Calculated properties

Cs2NaIrF6 (cesium sodium iridium fluoride) (R-3m); r²SCAN+rVV10; volume: 17 Å³ per atom
Tl2O (R-3m); r²SCAN+rVV10; volume: 23 Å³ per atom [experimental value: volume 22.51 Å³/atom (diffraction)]
Mn3FeGeSb (Pmm2); r²SCAN; volume: 16 Å³ per atom
A15 Mo3Al; MACE-MPA-0 (machine-learned potential); volume: 15 Å³ per atom
Eu2Si2O7 (C2/m); r²SCAN; volume: 14 Å³ per atom
ordered PbSe0.75Te0.25 (P4mm); rev-vdW-DF2; volume: 31 Å³ per atom
intermetallic Pd4HgZn2Sn (P4/mmm); r²SCAN; volume: 16 Å³ per atom
Mg3SbBr3 (Pm-3m); r²SCAN+rVV10; volume: 26 Å³ per atom
LuYO3 (lutetium yttrium oxide) (P2/m); SCAN; volume: 13 Å³ per atom
SiTaC2 (R-3m); GGA-PBEsol; volume: 10 Å³ per atom
hcp Mg (P63/mmc), at 2 GPa; GGA-PBE; volume: 22 Å³ per atom [experimental value: Mg (P63/mmc) at ambient pressure: volume 23.79 Å³/atom (diffraction)]
intermetallic LuNi4Al (Cmmm); r²SCAN; volume: 13 Å³ per atom
Pd, at 8 GPa; PET-OMAD-S (machine-learned potential); volume: 14 Å³ per atom [experimental value: Pd (Fm-3m) at ambient pressure: volume 14.71 Å³/atom (diffraction)]
ZnSiN2 (R-3m), +1.6% biaxial strain in the (0001) plane; PET-OMAD-S (machine-learned potential); volume: 9 Å³ per atom
intermetallic TaV (R-3m); r²SCAN+rVV10; volume: 16 Å³ per atom
Ba3MgS3Br2 (P6_3/mcm); r²SCAN; volume: 28 Å³ per atom
CsCl-type LiHg (Pm-3m); LAK; volume: 21 Å³ per atom [experimental value: volume 17.76 Å³/atom (diffraction)]
CoFe2Se4 (Pban); r²SCAN; volume: 24 Å³ per atom
SeO2 (P41); r²SCAN+rVV10; volume: 16 Å³ per atom [experimental value: SeO2 (P42/mbc): volume 14.58 Å³/atom (139 K, diffraction)]
MgMnO(BO3) (P21/c); r²SCAN+U+rVV10; volume: 10 Å³ per atom
K2NiH7 (potassium nickel hydride) (R-3m); GGA-PBE; volume: 14 Å³ per atom
Ra3Ga3NbSi2O14 (C2); r²SCAN; volume: 15 Å³ per atom
CuPt-ordered Ga0.5Al0.5As; r²SCAN; volume: 23 Å³ per atom
intermetallic RuRh (R-3m); GGA-PBE; volume: 14 Å³ per atom